Calculated properties

| crystal | space group | system | theory | remark | result | measured |
|---|---|---|---|---|---|---|
| W₃Al | Pm3̄n | - | r2SCAN | - | Vzz(W) 4.14 ×10²¹ V/m²; ηQ(W) 0.00; Vzz(Al) 0.00 ×10²¹ V/m² | - |
| Sr₅Fe₅O₁₄ | Pmmm | - | r2SCAN+U | - | logarithmic volume derivative of the magnetic moment 0.18; bulk modulus of elasticity 151 GPa | - |
| HfSiO₄–largely disordered Ni₃Hf interface, with 7 interfacial O atoms per nm² | - | - | r2SCAN | a learned potential made the glass; this method failed its lab check | effective workfunction Φ_eff 4.491 eV | - |
| HgIn4I2Cl2 | C2/m | - | r2SCAN+rVV10 | - | I 5p-band center vs. VBM (occupied states) -3.35 eV; per-atom electron population of the occupied Cl(3p) states 5.4; Cl 3p-band center vs. VBM (occupied states) -4.57 eV | - |
| YScIn₂N₄ | R3̄m | - | HSE06+BSE | - | index of refraction n at a wavelength of 589 nm accounting for electron-hole attraction 2.978 | - |
| PbTi₃O₇ | R3̄m | - | HSE06 | without LO-TO splitting | highest optical phonon frequency at Γ 836 cm-1 | - |
| LaYV₂O₈ | I4̄m2 | - | r2SCAN | - | average volume per atom 14.3 Å^3/atom | - |
| BeSe(110) deposited on AlN(112̄0) | - | - | r2SCAN+rVV10 | - | ideal work of separation (W_sep) 0.678 J m⁻²; minimum atom–atom distance between film and substrate 1.58 angstrom; potential step due to the interface dipole 1.30 eV | - |
| SrLaTe₂ | R3̄m | - | r2SCAN+rVV10 | - | per-atom electron population of the occupied La(5d) states 2.2; per-atom electron population of the occupied La(4f) states 0.2; normalized first moment of the occupied La 4f projected density of states about EF -2.44 eV; per-atom electron population of the occupied Te(5s) states 1.7; normalized first moment of the occupied Te 5s projected density of states about EF -12.17 eV; per-atom electron population of the occupied Te(5p) states 4.9 | - |
| B2 W₀.₅Mo₀.₅ | Pm3̄m | neutral tungsten vacancy, 32-atom supercell, Mo-rich conditions | PBEsol+SOC | - | formation energy 3.24 eV | - |
| ThSbTe | P4/nmm | - | r2SCAN+rVV10 | - | lightness in the CIE L*a*b* color space 66; CIELAB red-green coordinate a* -2; CIELAB b* -9; C* (CIELAB color) 9 | - |
| VFe₃ | I4/mmm | - | r2SCAN+rVV10 | doubtful | average volume per atom 12.0 Å^3/atom | - |
| CaLaCu₁₀ | Pmmm | - | r2SCAN | - | absorption cross section per unit volume of a small sphere in water from 400 to 700 nm 25 μm²/μm³; absorption cross section per unit volume of a small sphere in water from 700 to 1350 nm 3.6 μm²/μm³ | - |
| MoGeSi | I4mm | - | PBEsol | - | lowest zone-centre optic mode frequency (negative when imaginary) 201.1 cm-1; basal-plane ρe-ph at 300 K 22.54 μΩ·cm; phonon-limited electrical resistivity ρc at 300 K 15.19 μΩ·cm; e-ph coupling constant 0.100; electron mean free path (EMFP) at 300 K 28.87 nm | - |
| double perovskite Ba₂MgTeO₆ | - | (110) surface plane, terminated by 2 O, with Ba₂MgTeO₂ beneath | r2SCAN | - | outward shift δz of outer O atoms with respect to mid-slab -0.13 angstrom | - |
| CuAuGa2O4 | P-6m2 | Mg on Cu's site, in the growth that favours it most | r2SCAN with HSE06 band edges | further charges may be stable | formation energy in the +1 charge state with the Fermi level at the valence band maximum 2.07 eV; formation energy in the 0 charge state with the Fermi level at the valence band maximum 3.51 eV | - |
| hexagonal GST124 | - | - | r2SCAN+rVV10 | without LO-TO splitting | highest optical phonon frequency at Γ 174 cm-1 | GeSb2Te4 (alloy, R-3m): highest zone-centre phonon = 172.5 cm⁻¹ (film, Raman scattering at 633 nm) |
| Na4Mg(SCN)6 | P-31c | - | r2SCAN | - | per-atom electron population of the occupied C(2p) states 2.1; C 2p-band center vs. VBM (occupied states) -3.75 eV; per-atom electron population of the occupied N(2p) states 3.8; N 2p-band center vs. VBM (occupied states) -3.09 eV; per-atom electron population of the occupied S(3p) states 4.4; S 3p-band center vs. VBM (occupied states) -1.72 eV | - |
| Sc₄Zr₅ | I4/mmm | - | r2SCAN | - | ε2^inter(0.5 eV) 100; ε2^inter(0.75 eV) 52; ε2^inter(1 eV) 36; ε2^inter(1.25 eV) 29; ε2^inter(1.5 eV) 24; ε2^inter(2 eV) 14 | - |
| silicon phosphide | P6₃/mmc | - | diffusion Monte Carlo on cohesion (with LDA's fixed nodes) | - | DMC cohesive energy 4.18 eV per atom | - |
| RbHgBeF₆ | C2 | - | HSE06 | - | largest absolute integrated magnetization in any Hg atomic sphere 0.33 Bohr magnetons; largest absolute integrated magnetization in any F atomic sphere 0.18 Bohr magnetons | - |
| Cs₃Sn₂GeBr₉ | P3̄m1 | - | r2SCAN shifted to the HSE06 gap + SOC | - | theoretical absorption onset relative to the band gap 0.00 eV; direct absorption onset at α = 10 μm⁻¹ 1.71 eV; direct absorption coefficient at 589 nm 16 per μm; theoretical maximum power conversion efficiency of a 0.5 μm thick solar cell from direct absorption 11.3 % | - |
| α-silver antimony sulfide | C2/c | - | r2SCAN | - | rms vibrational amplitude of silver along a single axis at T = 0 K 0.057 angstrom; rms vibrational amplitude of antimony along a single axis at T = 0 K 0.044 angstrom; rms vibrational amplitude of sulfur along a single axis at T = 0 K 0.057 angstrom | - |
| Tl2BiGaO4 | Pmn21 | - | r2SCAN+rVV10 | - | distance between the nearest gallium and oxygen atoms 1.82 angstrom; distance between the nearest bismuth and oxygen atoms 2.10 angstrom; distance between the nearest thallium and oxygen atoms 2.41 angstrom | - |